First-principles data

compound	symmetry	method	incompressibility [GPa]	experimental value
Co<sub>3</sub>Fe<sub>3</sub>Ni<sub>2</sub>	P4mm	DFT (r2SCAN)	201	-
Cd2Ge2AsP3	C2	DFT (r2SCAN)	70	-
Ba<sub>5</sub>Rh<sub>2</sub>	C2/c	DFT (r2SCAN)	18	-
Bi<sub>2</sub>Ga<sub>4</sub>O<sub>9</sub>	Pbam	DFT (r2SCAN)	104	bulk modulus = 102 GPa (synchrotron powder XRD in diamond anvil cell)
CeIn<sub>2</sub>	Cmmm	DFT (PBEsol)	62	-
AsCu<sub>2</sub>Ga<sub>3</sub>S<sub>2</sub>Se<sub>2</sub>	I-4m2	DFT (r2SCAN)	76	-
Fe<sub>2</sub>Sb	P4/nmm	DFT (r2SCAN)	93	-
YZrF6	Fm-3m	DFT (PBEsol)	84	-
AgPt<sub>3</sub>	R-3m	DFT (r2SCAN)	218	-
K2Zn2Si8O19	C2	DFT (r2SCAN)	50	-
FeNb<sub>5</sub>	P4/mmm	MACE-MPA-0 (machine-learned potential)	186	-
Ag<sub>3</sub>NiPt<sub>2</sub>	C2/m	DFT (PBEsol)	186	-
ZnCN2	P63/mmc	hybrid DFT (HSE06)	119	-
OsPt<sub>2</sub>Th<sub>3</sub>	Pnma	DFT (r2SCAN)	119	-
Gd<sub>8</sub>O<sub>8</sub>Sn<sub>3</sub>	C2/m	DFT (r2SCAN)	91	-
monoclinic LiO<sub>12</sub>P<sub>3</sub>V<sub>2</sub>	-	r2SCAN+U	76	-
Pb2SnS2Se	P3m1	DFT (PBEsol)	58	-
AgAuBaMg<sub>2</sub>	I4mm	DFT (r2SCAN)	44	-
AgAl<sub>3</sub>Ca	I4mm	DFT (r2SCAN)	70	-
AlGeP	P3m1	DFT (PBEsol)	80	-
H<sub>2</sub>Rb<sub>2</sub>S	I4/mmm	PET-OMAD-S (machine-learned potential)	18	-
Heusler GaNbRu<sub>2</sub>	-	DFT (r2SCAN)	252	-
CGe<sub>2</sub>Mn<sub>2</sub>Sc<sub>2</sub>	C2/m	DFT (r2SCAN)	103	-
Li<sub>3</sub>NNa	Fd-3m	DFT (r2SCAN)	31	-